Computed values

Calculations on orthorhombic CaCl2 (space group Pnnm) with r2SCAN meta-GGA (remark: without LO-TO splitting) yield an ω_max(Γ) of 251 cm-1.

Calculations on Ge3Si7 (space group R3m) (+0.75% biaxial strain in the (0001) plane) with Tersoff (force field) (remark: without LO-TO splitting) yield an ω_max(Γ) of 516 cm-1. When Ge3Si7 (alloy, Fd-3m) is measured, the highest zone-centre phonon is 499 cm⁻¹ (film, Raman).

With r2SCAN meta-GGA, we obtain for InGa3N4 (space group Pmm2) (remark: without LO-TO splitting) an ω_max(Γ) of 685 cm-1.

With rVV10, we obtain for SrOBr (space group C2/m) (remark: without LO-TO splitting) an ω_max(Γ) of 775 cm-1.

Calculations on NiSiO3 (space group R-3) (-2.25% uniaxial strain along [0001]) with rigid-ion Morse (force field) (remark: without LO-TO splitting) yield an ω_max(Γ) of 946 cm-1.

Calculations on C12H30I4N2 (space group C2/m) (at 6 GPa) with r²SCAN+D3(BJ)-ATM (remark: without LO-TO splitting) yield an ω_max(Γ) of 3211 cm-1. Experimentally, C12H30I4N2 (C2/m) at ambient pressure has a highest zone-centre phonon of 3011 cm⁻¹ (ATR infrared).

Calculations on Cd2Zn3SSe4 (space group R3m) with Stillinger-Weber (force field) (remark: without LO-TO splitting) yield an ω_max(Γ) of 423 cm-1.

With HSE06 hybrid DFT, we obtain for SiGe9 (space group I-4m2) (-1.6% uniaxial strain along [110]) (remark: without LO-TO splitting) an ω_max(Γ) of 407 cm-1.

Calculations on ScNb2B6 (space group P6/mmm) with DFT (PBEsol) (remark: without LO-TO splitting) yield an ω_max(Γ) of 835 cm-1.

Calculations on V4Rh4Ga2BiSb (space group I-4) with HSE06 hybrid DFT (remark: without LO-TO splitting) yield an ω_max(Γ) of 280 cm-1.

With DFT (PBEsol), we obtain for Hf4AgN2S (space group P-6m2) (remark: without LO-TO splitting) an ω_max(Γ) of 532 cm-1.

With r²SCAN+D3(BJ), we obtain for CO2 (space group P42/mnm) (at 6 GPa) (remark: without LO-TO splitting) an ω_max(Γ) of 2384 cm-1. Measurements on CO2 (alpha-CO2 (cubic), Pa-3) find a highest zone-centre phonon of 2344 cm⁻¹ (film, 65 K, infrared transmission spectroscopy).

With r2SCAN meta-GGA, we obtain for K3LuBr6 (space group C2/m) (remark: without LO-TO splitting) an ω_max(Γ) of 170 cm-1.

With DFT (PBEsol), we obtain for NaBC (space group P-6m2) (remark: without LO-TO splitting) an ω_max(Γ) of 1071 cm-1.

Calculations on Cs2GeF2Cl4 (space group I4/mmm) with DFT (PBEsol) (remark: without LO-TO splitting) yield an ω_max(Γ) of 572 cm-1.

Calculations on Ga2S3 (space group I41md) with r²SCAN+rVV10 (remark: without LO-TO splitting) yield an ω_max(Γ) of 411 cm-1. Measurements on Ga2S3 (Cc) find a highest zone-centre phonon of 407 cm⁻¹ (powder, Raman scattering).